Simulation summary

Formula	Space group	Case	Theory	Result	observed
LiBiO3	R3c	temperature: 300	r²SCAN	4ph scattering rate Γ_4ph normalised by the total rate for heat-carrying modes at room temperature (BTE with r2SCAN force constants) 7 %; phonon mean free path at 50% cumulative lattice thermal conductivity at room temperature (BTE, r2SCAN) 42.3 nm	-
scheelite-type WCaO4	-	-	DD-r2SCANH with spin-orbit coupling	calculated band gap 7.0 eV	-
LiN3	C2/m, no. 12	-	r²SCAN	dω/dP of the highest-frequency Γ-point mode 8.41 cm⁻¹ per GPa; mode Grüneisen parameter γ_i for the highest zone-centre optical mode 0.13; Raman pressure coefficient ∂ω/∂p (highest-frequency Raman line) 5.37 cm⁻¹ per GPa; γ_min for Γ-point modes with ω > 50 cm⁻¹ -0.07; bulk modulus under hydrostatic pressure 35 GPa; frequency of the highest optical mode at q = 0 neglecting LO–TO splitting 2215 cm^-1	highest zone-centre phonon = 2092 cm⁻¹ (infrared-active asymmetric azide stretch)
Au	Fm-3m	-	PBE	volume 18 Å³ per atom	volume = 16.88 Å³/atom (293 K, diffraction)
orthorhombic IrSi	-	-	r²SCAN	modulus of rigidity (G) 95 GPa; E 250 GPa	-
SnCuIr2	Fm-3m, no. 225	-	PBE	volume 15 Å³ per atom	-
VLu2PO8	I-4m2, no. 119	-	PBEsol	hole effective mass (harmonic mean over directions) 8.201 m_0; Hill-averaged shear modulus G_H 61.77 GPa; Young's modulus (Voigt–Reuss–Hill average) 162.9 GPa; highest Γ-point phonon frequency of the simulation cell 1012 cm^-1; excess enthalpy over a mechanical mixture of I41/amd LuPO4 and I41/amd LuVO4 6.099 meV atom⁻¹; Poisson's ratio ν_H in the Hill approximation 0.319	-
Y6NiZn2	Immm	-	r²SCAN	crystallographic density D_x 5.17 g/cc; formation energy with respect to competing phases 24 meV atom⁻¹; cohesive energy E_c 3.84 eV/atom; D(E_F) 0.76 per eV per atom	-